First-principles data

Within HSE06+D3, S1 Te1 W1 (space group R3m) is found to have a mean atomic volume of 21.4 Å^3/atom.
Within r2SCAN+U, F2 Na1 O4 S1 V1 (space group P21/c) is found to have a mean atomic volume of 13.0 Å^3/atom.
C14H10CuN2O8 (space group P-1) was studied in r2SCAN+rVV10, where its mean atomic volume equals 9.0 Å^3/atom. In the lab, C14H10CuN2O8 (P-1) shows a volume of 9.48 Å³/atom (293 K, diffraction).
Cd2 Ge2 P3 Sb1 (space group C2) was studied in PET-OMat-S+D3(BJ) (machine-learned potential), where its mean atomic volume equals 24.2 Å^3/atom.